Formula & Symmetry & System & experiment & Theory & Remark & Result \\
\hline
α-Bi2Se3 & - & - & - & r²SCAN+D4 & - & elastic stiffness constant C33 30.6 GPa; elastic stiffness constant C44 15.0 GPa; elastic stiffness constant C66 29.8 GPa \\
BaAg5Al7 & Imm2, orthorhombic & - & - & r²SCAN & - & interband imaginary permittivity ε″ at 0.5 eV 57; interband imaginary permittivity ε″ at 0.75 eV 50; interband imaginary permittivity ε″ at 1 eV 50; interband imaginary permittivity ε″ at 1.25 eV 39; interband imaginary permittivity ε″ at 1.5 eV 37; interband imaginary permittivity ε″ at 2 eV 29 \\
tetragonal perovskite SrHfO3 & - & (001) in-plane biaxial strain of +2% & SrHfO3 (Pnma): band gap = 6.1 eV (film, spectroscopic ellipsometry) & DD-RSH-CAM & - & calculated smallest valence-to-conduction band gap at the same k-point 6.933 eV \\
ordered AlAs0.2Sb0.8 & Imm2, orthorhombic & - & - & PET-MAD-S 1.6 (machine-learned potential) & - & lowest optical phonon frequency at Γ (imaginary shown as negative) 53.87 1/cm; average lattice thermal conductivity at room temperature 29.05 W m-1 K-1; average lattice thermal conductivity of the isotopically pure crystal at room temperature 29.63 W m-1 K-1 \\
NiAs-type PtSn & P6_3/mmc, hexagonal & at 600 kelvin & - & r²SCAN & metallic, and in good metals electrons carry most of the heat; by r2SCAN, their part is 96 W/(m K) at 300 K; the lattice part leaves out scattering by electrons, so may be too high & lattice thermal conductivity (κ_l) along [100] 1.9 W m-1 K-1; lattice thermal conductivity along [010] 1.9 W m-1 K-1; phonon thermal conductivity parallel to c 2.2 W m-1 K-1 \\
Pt2CuAu & R-3m & - & - & r²SCAN & - & ρ × λ (worst axis) 13.2 ×10⁻¹⁶ Ω m² \\
Ta2IrAu & P4/mmm, tetragonal & - & - & r²SCAN & - & ρ × λ (worst axis) 15.5 ×10⁻¹⁶ Ω m² \\
La6ZnGa3 & P2_1/m, monoclinic & - & - & r²SCAN & - & atomic volume 28 Å^3/atom \\
Ba2ScVO6 & Fm-3m & - & - & MGGAC & - & electron band mass 1.02 m0 \\
Ni2Mn3Fe(PO4)6 & P1 & - & - & r²SCAN+U & - & elastic stiffness constant C44 63.0 GPa; elastic stiffness constant C55 43.2 GPa; elastic stiffness constant C66 45.4 GPa; elastic stiffness constant C14 7.2 GPa; elastic stiffness constant C15 -17.0 GPa; elastic stiffness constant C16 10.5 GPa \\
MgNiMn3O8 & R-3m, rhombohedral & - & - & r²SCAN+U & - & electron band mass 1.50 m0 \\
NaCa2AcS4 & P2/m, monoclinic & - & - & r²SCAN+rVV10 shifted to the HSE06 gap & - & refractive index extrapolated to infinite wavelength 2.16; clamped-ion dielectric permittivity ε(∞) 4.68; index of refraction at 589 nm 2.26; birefringence in the long-wavelength limit 0.047; birefringence (λ = 589 nm) 0.052; direct absorption onset at α = 1 μm⁻¹ 3.58 eV \\